Calculated properties

Calculations on Nb3Mo2Cu intermetallic in P4/mmm, no. 123 with HISS yield a mean atomic volume of 16.0 Å³/atom. With r²SCAN, we obtain for rubidium orthosilicate in P-1, no. 2 a mean atomic volume of 20.0 Å³/atom. With r2SCAN+D3(BJ), we obtain for silicon(IV) oxide in P21, no. 4 a mean atomic volume of 14.4 Å³/atom. In experiments on SiO2 (P3221), the volume is 12.56 Å³/atom (diffraction). Calculations on I5LaO16V in P21/c, no. 14 with HSE06+D3 yield a mean atomic volume of 14.8 Å³/atom. Experiment gives it a volume of 15.52 Å³/atom (293 K, diffraction). Calculations on W6RhNi intermetallic in Pm-3, no. 200 with HSE06 yield a mean atomic volume of 14.9 Å³/atom. With r2SCAN+U, we obtain for manganese iron gallium oxide (Mn2FeGaO6) in P1, no. 1 a mean atomic volume of 10.1 Å³/atom. Calculations on francium indium telluride (FrInTe2) in P63/mmc, no. 194 with HSE06 yield a mean atomic volume of 38.5 Å³/atom. With r²SCAN, we obtain for MgTi2Cr intermetallic in P4/mmm, no. 123 a mean atomic volume of 16.8 Å³/atom. Calculations on zinc platinum oxide (ZnPt2O3) in I-4m2, no. 119 with r²SCAN yield a mean atomic volume of 12.6 Å³/atom. With r²SCAN, we obtain for niobium iron boride (NbFe4B2) in Cmmm, no. 65 a mean atomic volume of 10.6 Å³/atom. With HSE06, we obtain for Nb8Au intermetallic in I4/mmm, no. 139 a mean atomic volume of 17.8 Å³/atom. With mBEEF, we obtain for Ba3GeO5 in P-43m, no. 215 a mean atomic volume of 19.4 Å³/atom. With r2SCAN+rVV10, we obtain for SSi2Zn in R3m, no. 160 a mean atomic volume of 19.8 Å³/atom. Calculations on C4H10Cl2FeN2 in C2/c, no. 15 with r2SCAN+rVV10 yield a mean atomic volume of 10.0 Å³/atom. In the lab, it shows a volume of 10.31 Å³/atom (173 K, diffraction). With HSE06, we obtain for rubidium magnesium aluminum phosphide (RbMgAlP2) in P2/m, no. 10 a mean atomic volume of 24.5 Å³/atom. With r2SCAN+rVV10, we obtain for C12H17NO7 in C2, no. 5 a mean atomic volume of 8.9 Å³/atom.